DFT results

According to r2SCAN+rVV10, Ag₂CdGeTe₄ (I4̄2m, no. 121) has a bulk elastic modulus of 46 GPa.
According to rVV10, chlorine (Cmce, no. 64) has a calculated lowest direct band-gap energy E_dir of 1.978 eV.
According to r2SCAN+rVV10, Rb2PbSnBi2 (P3m1) has an electric field gradient Vzz at Pb of -21.3 ×10²¹ V/m², an EFG asymmetry parameter η at the Pb site of 0.00, an electric field gradient Vzz at Sn of -13.6 ×10²¹ V/m² and an EFG asymmetry parameter η at the Sn site of 0.00.
At the r2SCAN+rVV10 level, Fd3̄m Si(111) deposited on R3̄c IrF₃(0001) shows a work of separation of 4.04 J m-2 and a shortest distance across the interface of 1.66 Å.
At the DFT (PBEsol) level, Sr2IrCuN2 (Pmmm) shows a lowest optical-branch frequency at the BZ center (negative for an imaginary mode) of 71.81 cm⁻¹.
At the DFT (r2SCAN) level, BaMg6Cd2 (P4/mmm) shows an average Bader volume of Ba of 30.8 Å^3, an average Bader volume of Mg of 19.3 Å^3 and an average Bader volume of Cd of 44.9 Å^3.
At the HSE06+D3 level, BiSbTeSe₂ (R3m, no. 160) shows a calculated smallest direct band-gap energy Eg,dir of 0.52 eV. In the lab, BiSbTeSe2 (tetradymite solid solution, R-3m) shows a band gap of 0.3 eV (77 K, scanning tunneling spectroscopy).
At the r2SCAN+U+rVV10 level, CsAgMn2Cl6 (C2/c) shows an average Bader volume of Cs of 36.8 Å^3, an average Bader volume of Ag of 20.2 Å^3, an average Bader volume of Mn of 12.6 Å^3 and an average Bader volume of Cl of 31.1 Å^3.